| Formula | Symmetry | Case | Theory | Remark | Result | measured |
|---|---|---|---|---|---|---|
| Pnma LaGaO3(001) on F-43m InAs(110) | - | - | r2SCAN+rVV10 with HSE06 band edges | - | VBM of LaGaO$_{3}$ relative to InAs -3.11 eV; CBM of LaGaO$_{3}$ relative to InAs 2.10 eV | - |
| AgAuGa2Se4 | Aem2 | - | PET-MAD-S 1.6 (machine-learned potential) | - | formation enthalpy -0.4 eV atom⁻¹ | - |
| VSrSbO$_{6}$ | P$\bar{3}$1c | - | r²SCAN | - | number of 3d electrons per vanadium atom in filled states 2.8; occupied V 3d band centre relative to the VBM -3.05 eV; number of 5s electrons per antimony atom in filled states 0.7; occupied Sb 5s band centre relative to the VBM -7.06 eV; number of 5p electrons per antimony atom in filled states 1.0; occupied Sb 5p band centre relative to the VBM -4.04 eV | - |
| In$_{4}$CuRhEu$_{2}$ | Amm2 | - | r²SCAN | - | average Bader charge of Eu 1.25 e; average Bader charge of Rh -1.15 e; average Bader charge of Cu -0.68 e; average Bader charge of In -0.17 e | - |
| TiSe on GaN(10-10) | - | - | r²SCAN | - | interfacial energy γ 0.11 J m-2 | - |
| Al$_{4}$AuAg$_{3}$Ca$_{2}$ | P$\bar{4}$m2 | - | r²SCAN | - | average Bader charge of Ca 1.42 e; average Bader charge of Ag -1.78 e; average Bader charge of Au -1.99 e; average Bader charge of Al 1.12 e | - |
| SrLaAgSi3 | Fmmm | - | r²SCAN | - | (1/ρ)(dρ/dT) at room temperature 0.36 % per K; volume resistivity at 77 K 12 micro-ohm cm; ρ$_{wire}$ (8 nm, 300 K, best of three axes) 74 micro-ohm cm; current-weighted electron mean free path at room temperature 3.7 nm; transport relaxation time τ$_{tr}$ (Drude model, 300 K) 7.7 fs; electronic part of the thermal conductivity at room temperature derived from the electrical resistivity via the W–F law 9.4 W/m-K | - |
| ordered InTe$_{0.5}$S$_{2.5}$ | P1 | electron carriers | HSE06 + SOC | - | peak thermoelectric power factor per relaxation time at room temperature 8.0 ×10¹⁰ W/(m K² s); peak thermoelectric power factor per relaxation time at 600 K 19 ×10¹⁰ W/(m K² s); peak thermoelectric power factor per relaxation time at 900 K 28 ×10¹⁰ W/(m K² s) | - |
| Ba$_{3}$Si$_{2}$As$_{4}$ | C2/c | (010) surface plane, outermost layer Ba, subsurface Ba and 2 As, from the bulk band edges | HSE | - | CBM depth below vacuum 2.2 eV | - |
| CoIr3 | I4/mmm | - | r²SCAN | - | ρ 19.46 g/cm3; E$_{compound}$ − E$_{competing}$ phases 3 meV per atom; cohesive energy 6.52 eV atom⁻¹; density of states at the Fermi level 0.73 per eV per atom | - |
| HfMgB$_{4}$ | Immm | - | r²SCAN | - | L* (CIELAB colour) 71; CIELAB a* 3; b* -2; chroma C* 4 | - |
| SnAs2O6F2 | P-3m1 | - | SevenNet-0+D3(BJ) (machine-learned potential) | - | lowest zone-centre optic mode frequency (negative when imaginary) -124.0 cm⁻¹ | - |
| AlScBi$_{2}$O$_{6}$ | R3 | +0.75% (0001) biaxial strain | GGA-PBEsol | - | lowest zone-centre optic mode frequency (negative when imaginary) 75.12 cm⁻¹; ε$_{∞}$ (isotropic average) 6.236; polarization-averaged long-wavelength refractive index 2.497; refractive index difference n$_{e}$ − n$_{o}$ -0.075 | - |
| Sn$_{6}$Ta$_{6}$Y | P6/mmm | - | r²SCAN | - | imaginary dielectric function ε$_{2}$ (interband only) at 3 eV 15; imaginary dielectric function ε$_{2}$ (interband only) at 5 eV 13 | - |
| ZrNa$_{2}$Ge$_{2}$O$_{7}$ | P$\bar{1}$ | - | HSE12 | - | calculated widest band gap in the vicinity of the Fermi level 6.226 eV; calculated energy gap between occupied and unoccupied states 6.226 eV | - |
| Au$_{8}$AgCu$_{2}$ | Cmmm | - | r²SCAN | - | real part ε$_{1}$ of the complex permittivity for 633 nm light -11; ε″(633 nm) 7.4 | - |
| P6/mmm CoSn(10-10) on Fm-3m MgO(100) | - | - | r2SCAN+rVV10 with HSE06 band edges | this method failed a lab check: a barrier's change between two metals on one substrate | Schottky barrier to the conduction band 3.44 eV; Schottky barrier to the valence band 3.25 eV | - |
| Co$_{3}$La$_{8}$ | R$\bar{3}$ | - | r²SCAN | - | local magnetic moment on Co 0.15 Bohr magnetons | - |
| Sn$_{2}$V | P6$_{4}$22 | - | SevenNet-l3i5 (machine-learned potential) | - | mean atomic volume 21 A^3/atom | Sn2V (Fddd): volume 20.24 Å³/atom (diffraction) |
| AuTe2F | Cm | - | r2SCAN+rVV10 | - | formation enthalpy -0.7 eV atom⁻¹ | - |
| Mo$_{6}$NiSe$_{8}$ | P1 | - | r²SCAN | - | bulk resistivity times mean free path along the axis where the product is largest 404 ×10⁻¹⁶ Ω m² | - |
| AgMg(110) on Ta-terminated TaB$_{2}$(0001) | - | - | r2SCAN+rVV10 | - | interface separation energy 3.06 J m-2; work of adhesion (capped at twice the metal surface energy) 2.18 J m-2; contact angle 0 °; equilibrium interfacial distance d$_{0}$ 2.43 Å | - |
| Pd$_{3}$Co | P6$_{3}$/mmc | - | r²SCAN | - | minimum Pd–Pd interatomic distance 2.68 Å; d$_{NN}$(Co–Pd) 2.70 Å | - |
| Sn$_{2}$CuMgBa | I$\bar{4}$m2 | - | r²SCAN | - | σ$_{abs}$/V for a small spherical nanoparticle in water at λ = 400–700 nm 15 μm²/μm³; σ$_{abs}$/V for a small spherical nanoparticle in water at λ = 700–1350 nm 7.4 μm²/μm³ | - |